Benchmark for baddeleyite-type HfO2

Bulk modulus: calculated: SevenNet-l3i5+D3(BJ) (machine-learned potential) 184.7 GPa; PBE 204.2 GPa; PBEsol 202.7 GPa; LDA 202 GPa; MACE-MPA-0+D3(BJ) (machine-learned potential) 194.1 GPa; SevenNet-0 (machine-learned potential) 168.4 GPa; r2SCAN+rVV10 193 GPa; PET-OMat-S (machine-learned potential) 208.1 GPa; r²SCAN 207 GPa; MACE-MPA-0 (machine-learned potential) 205.7 GPa; r2SCAN+U 207 GPa; PET-OMAD-S (machine-learned potential) 192.9 GPa | measured: 195 GPa (X-ray diffraction under pressure)
Heat capacity at 300 K: calculated: PET-OMAD-S (machine-learned potential) 57.21 J/(K mol HfO2); r2SCAN, quasi-harmonic to first order, at constant pressure, with the electrons' part, if any 57 J/(K mol HfO2); PBEsol 56.7 J/(K mol HfO2); r²SCAN 56.34 J/(K mol HfO2) | measured: 60.3 J/(mol K) (heat capacity, 298.15 K, evaluated compilation)
Entropy at 300 K: calculated: r²SCAN 54.18 J/(K mol HfO2); PET-OMAD-S (machine-learned potential) 56.34 J/(K mol HfO2); PBEsol 54.93 J/(K mol HfO2) | measured: 59.4 J/(mol K) (standard entropy, monoclinic, 298 K); 59 J/(mol K) (standard entropy, monoclinic)
Lattice thermal conductivity at 300 K: calculated: Boltzmann equation in PET-OMAD (on a structure that the potential relaxed and DFT didn't), by the Boltzmann equation in a learned potential 11.18 W/(m K); PET-OMAD-S (machine-learned potential) 11.43 W/(m K); PET-MAD-S 1.6 (machine-learned potential) 12.54 W/(m K); Boltzmann equation in r2SCAN 12.34 W/(m K); Boltzmann equation in the hybrid HSE06, by the Boltzmann equation in HSE06 12.13 W/(m K); r²SCAN 12.45 W/(m K); PET-OMAD-S+D3(BJ) (machine-learned potential) 14.15 W/(m K); PET-OMat-S (machine-learned potential) 9.775 W/(m K); PBEsol 12.64 W/(m K); Boltzmann equation in the hybrid HSE06 12.13 W/(m K) | measured: 1.14 W/(m K) (thermal conductivity, monoclinic); 1.67 W/(m K) (thermal conductivity, monoclinic, 311 K)
Highest zone-center phonon (calculated without LO-TO splitting): calculated: MACE-MPA-0 (machine-learned potential) 720.6 cm⁻¹; HSE06 774 cm⁻¹; r²SCAN 770.3 cm⁻¹; PBE0 775 cm⁻¹; LDA 783.5 cm⁻¹; PET-OMAD-S (machine-learned potential) 750.6 cm⁻¹; PET-MAD-S 1.6 (machine-learned potential) 769.6 cm⁻¹; PBEsol 768.1 cm⁻¹; PBE 739.9 cm⁻¹; r2SCANh 780 cm⁻¹; r2SCAN+D3(BJ)-ATM 773.6 cm⁻¹ | measured: 774 cm⁻¹ (monoclinic, highest Raman-active mode, Raman spectroscopy)
Thermal expansion at 300 K: calculated: r2SCAN, quasi-harmonic to first order 5.7 10⁻⁶/K; PET-OMAD-S (machine-learned potential) 3.817 10⁻⁶/K; r²SCAN 5.7 10⁻⁶/K; PBEsol 5.439 10⁻⁶/K | measured: 6.5 10⁻⁶/K (monoclinic, 273 to 673 K); 5.8 10⁻⁶/K (monoclinic, polycrystal, 298 to 1573 K); 5.85 10⁻⁶/K (monoclinic, baddeleyite type); 6.3 10⁻⁶/K (monoclinic, 298 to 1773 K)
Young's modulus: calculated: LDA 271 GPa; PET-OMat-S (machine-learned potential) 253.7 GPa; SevenNet-l3i5+D3(BJ) (machine-learned potential) 243.4 GPa; PET-OMAD-S (machine-learned potential) 255.2 GPa; MACE-MPA-0 (machine-learned potential) 240.6 GPa; MACE-MPA-0+D3(BJ) (machine-learned potential) 233.1 GPa; r2SCAN+U 265 GPa; SevenNet-0 (machine-learned potential) 230.2 GPa; PBEsol 268.1 GPa; PBE 255.2 GPa; r2SCAN+rVV10 266 GPa; r²SCAN 265 GPa | measured: 246 GPa (monoclinic, ceramic, 298 K); 240 GPa (monoclinic, 298 K)
Debye temperature: calculated: PBEsol 471.1 K; MACE-MPA-0 (machine-learned potential) 446.3 K; PET-OMAD-S (machine-learned potential) 459.9 K; PET-OMat-S (machine-learned potential) 458.7 K; SevenNet-l3i5+D3(BJ) (machine-learned potential) 450 K; MACE-MPA-0+D3(BJ) (machine-learned potential) 438.7 K; SevenNet-0 (machine-learned potential) 439.6 K; PBE 452.9 K; r²SCAN 470 K | measured: 484 K (polycrystal, from elastic constants, from sonic-resonance elastic moduli)
Volume: calculated: SevenNet-l3i5+D3(BJ) (machine-learned potential) 11.48 Å³/atom; optB88-vdW 11.38 Å³/atom; PBE+D3(BJ) 11.63 Å³/atom; r2SCAN+D3(BJ)-ATM 11.47 Å³/atom; LDA 11.03 Å³/atom; PBE+rVV10L 11.56 Å³/atom; PBE0 11.56 Å³/atom; r2SCAN+D3(BJ) 11.44 Å³/atom; PBE 11.79 Å³/atom; MACE-MPA-0 (machine-learned potential) 11.75 Å³/atom; r2SCAN0 11.41 Å³/atom; r2SCAN+D4 11.47 Å³/atom; PBEsol 11.28 Å³/atom; PBE+D3 11.63 Å³/atom | measured: 11.53 Å³/atom (diffraction); 11.53 Å³/atom (diffraction)
Density: calculated: HSE06 10.08 g/cm³; LDA 10.48 g/cm³; r²SCAN 10.1 g/cm³; r2SCAN+U 10.1 g/cm³; r2SCAN+rVV10 10.2 g/cm³; r2SCAN0 10.21 g/cm³; PBE 9.863 g/cm³; r2SCANh 10.14 g/cm³; PBE0 10.08 g/cm³; PBEsol 10.32 g/cm³ | measured: 10.108 g/cm³ (monoclinic, baddeleyite type, 298 K, X-ray density); 10.3 g/cm³ (monoclinic, powder); 10050 kg/m³, or 10.05 g/cm³ (monoclinic)